anatase TiO2 (I41/amd, tetragonal), nitrogen–nitrogen defect pair (N_O–N_O) by HSE06 (remark: N_O–N_O(+8) has rearranged away from the named sites; N_O–N_O(+8) may not be converged; the host may rearrange around N_O(+7); N_O(+7) may not be converged; a level of N_O–N_O may be missing) → E_bind for Fermi level at the host's own trapped hole's level (isolated defects minus complex) -7.09 eV
AgCd2InSe4 (silver cadmium indium selenide) (I-42m, tetragonal), cadmium-site samarium by HSE06 (remark: 4f levels left out) → (+/0) charge transition level above the VBM 1.18 eV, (+/0) charge transition level below the CBM 0.01 eV
W3Se2Te4 (P3m1), -0.8% uniaxial strain along [1-100] by LDA → conduction-band effective mass 0.45 mₑ
Cs2Ba(O2)2 (I-42d, tetragonal) by r²SCAN → Ba NQCC (absolute value) 68.4 MHz, maximum barium nuclear quadrupole resonance (NQR) frequency 34.2 MHz, O-site V_zz 29.5 ×10²¹ V/m², EFG asymmetry (O) 0.07, O NQCC (absolute value) 18.2 MHz, maximum oxygen nuclear quadrupole resonance (NQR) frequency 5.47 MHz
intermetallic Pd8Cu2Al (C2/m, monoclinic) by r²SCAN → imaginary part of the dielectric constant due to interband transitions at 3 eV 11, imaginary part of the dielectric constant due to interband transitions at 5 eV 5.4
intermetallic Ca2Rh2In (C2/c, monoclinic) by r²SCAN → elastic stiffness constant C46 3.2 GPa
ErPtGe (Pnma) by r²SCAN → ρλ along the worst axis 26.5 ×10⁻¹⁶ Ω m²
LiSbTe3O12 (P2, monoclinic) by r²SCAN → energy separation between the two highest valence bands 0.13 eV
intermetallic NiCuAl2 (Fm-3m, cubic) by r2SCAN+rVV10 → calculated energy band gap 0.00 eV
intermetallic TiFeIrIn (F-43m, cubic) by r²SCAN → DOS at E_F with SOC 0.55 per eV per atom
BaZrO3 (barium zirconium oxide) (R-3c, rhombohedral) by LDA → mean atomic volume 14.3 A^3/atom [observed: BaZrO3 (Pm-3m): volume 14.73 Å³/atom (diffraction)]
intermetallic LaPdPb (P-62m, hexagonal) by r²SCAN → DOS at E_F with SOC 0.32 per eV per atom
CaTaSbO6 (P-31c, trigonal), for T = 600 K by r²SCAN → cutoff frequency for 50% of the phonon heat transport in 100 nm grains 73 cm-1, cutoff frequency for 90% of the phonon heat transport in 100 nm grains 218 cm-1
Sn3GeS6 (P21/m, monoclinic) by r2SCAN+rVV10 → calculated minimum direct band gap 0.71 eV, calculated band gap with SOC 0.62 eV
intermetallic Sc4ZrRu (P4/mmm, tetragonal) by r²SCAN → unscreened Drude plasma energy 2.93 eV, lowest of the three principal unscreened plasma energies 2.35 eV, energy of the lowest plasmon mode 13.17 eV, −Re(ε)/Im(ε) at a wavelength of 633 nm 0.15, absorptance averaged over the solar spectrum in the opaque limit 44 %, T_lum (film thickness 10 nm) 33 %
gamma′-V2O5, for T = 300 K by r²SCAN → force from third-order IFCs as % of that from second-order IFCs at classical thermal displacements 16, % of heat-carrying phonon scattering from 4ph processes 19, coherence contribution to lattice thermal conductivity in percent 27
TaFe4Ir (P3m1) by r²SCAN → modulus of rigidity (G) 81 GPa, modulus of elasticity 214 GPa
La2AlRuO6 (P21/c), (010) surface by r²SCAN → specific surface energy 1.49 J/m²
intermetallic Rh4PdIn5 (P4/mmm, tetragonal) by r²SCAN → imaginary part of the dielectric constant due to interband transitions at 0.5 eV 68, imaginary part of the dielectric constant due to interband transitions at 0.75 eV 34, imaginary part of the dielectric constant due to interband transitions at 1 eV 20, imaginary part of the dielectric constant due to interband transitions at 1.25 eV 15, imaginary part of the dielectric constant due to interband transitions at 1.5 eV 13, imaginary part of the dielectric constant due to interband transitions at 2 eV 12
zircon-type TbVO4 by r2SCAN shifted to the HSE06 gap → refractive index at 589 nm (E ⊥ c) 2.02, real part of the refractive index for E ∥ c at 589 nm 2.20
Y4PdPt5 (C2/m) by r²SCAN → elastic stiffness constant C44 62.1 GPa, elastic stiffness constant C55 24.7 GPa, elastic stiffness constant C66 47.0 GPa, elastic stiffness constant C15 2.0 GPa, elastic stiffness constant C25 0.1 GPa, elastic stiffness constant C35 -7.2 GPa
AmAs (americium arsenide) (R-3m, rhombohedral) by PBEsol (remark: not the ground state) → elastic stiffness coefficient c44 67.68 GPa, ω_max(Γ) of the simulation cell 163.7 cm-1, largest local magnetic moment (spin contribution) 5.958 Bohr magnetons, ν (Hill average) 0.248, longitudinal sound speed in the polycrystalline material 3.394 km s⁻¹, v_t (polycrystal) 1.966 km s⁻¹
intermetallic TiRuIrGa (F-43m, cubic), p-type carriers by r2SCAN + spin-orbit coupling (remark: The undoped crystal's own electrons and holes change the coefficient by 10 μV/K or more up to 10¹⁹ per cm³ at 300 K, up to 10²⁰ at 600 K and up to 10²⁰ at 900 K, and the second set's often at heavier doping and lower temperature too. Those values hang on the gap, and on giving electrons and holes the same relaxation time. HSE06 gives these bands a gap of 0.52 eV) → Seebeck coefficient α for a doping density of 1e+18/cm³ at 600 K 30 μV/K, Seebeck coefficient α for a doping density of 1e+19/cm³ at 600 K 44 μV/K, Seebeck coefficient α for a doping density of 1e+20/cm³ at 600 K 101 μV/K
LiIn3GaP3TeS (Imm2, orthorhombic), temperature: 300 by Boltzmann equation in PET-MAD, on a structure that the potential relaxed and DFT didn't → orientationally averaged κ_ph at room temperature from the BTE with MLIP force constants 15.52 W/(m·K), κ_ph at room temperature along the most thermally conductive direction, from the BTE using a machine learning potential (MLP) 20.73 W/(m·K), κ_L along the lowest-κ direction at room temperature (MLIP, BTE) 6.17 W/(m·K), max-to-min anisotropy ratio of the phonon thermal conductivity at room temperature from BTE calculations with a machine-learned force field 3.36, isotropic average of κ_l at room temperature in the absence of isotopic disorder (MLFF-based Boltzmann transport calculation) 16.09 W/(m·K), MLIP-BTE average phonon linewidth normalized by frequency at room temperature 0.54 %
α-quartz SiO2, arsenic–fluorine defect pair (As_Si–F_i) by HSE06 → (+/0) charge transition level above the VBM 0.21 eV, (+/0) charge transition level below the CBM 7.57 eV
ScAs (Cmcm) by PBEsol → calculated energy band gap 0.00 eV [observed: ScAs (Fm-3m): band gap 0 eV (metallic, no gap)]
Fr2TlCrF6 (Fm-3m) by r2SCAN+U shifted to the HSE06 gap → refractive index in the long-wavelength limit 1.66, electronic contribution to the dielectric constant 2.74, refractive index at a wavelength of 589 nm 1.67, Abbe number 53, direct optical absorption onset E_onset at 1 μm⁻¹ 6.53 eV, calculated absorption onset energy minus bandgap 1.02 eV
CaGeO3 (C2/c, monoclinic), for T = 600 K by r²SCAN → lattice thermal conductivity κ_L 2.7 W/(m·K), isotopically pure lattice thermal conductivity 2.7 W/(m·K), κ_ph with boundary scattering for 100 nm grains 2.4 W/(m·K), lattice heat diffusivity 0.94 mm²/s, constant-volume heat capacity 2.84 MJ/(m³ K), heat-capacity-weighted anharmonic linewidth-to-frequency ratio in percent 4.2
NaErS2 (sodium erbium sulfide) (R-3m, rhombohedral), sulfur-site nitrogen by r2SCAN with HSE06 band edges → PL band width W(300 K) for electron capture by the 0 state 0.45 eV
In5PAs4 (Imm2), +2.25% biaxial strain in the (100) plane by PBEsol → mean atomic volume 28.3 A^3/atom
wurtzite AlN (P63mc), Ca on Al's site next to S on N's site by HSE06 → (2+/+) charge transition level above the VBM 0.18 eV, (2+/+) charge transition level below the CBM 5.42 eV, (+/0) charge transition level above the VBM 0.76 eV, (+/0) charge transition level below the CBM 4.84 eV
Ti3Ta4W12Ru4Os4Sn3 (Cmmm, orthorhombic) by r²SCAN → formation energy from the elements -0.31 eV per atom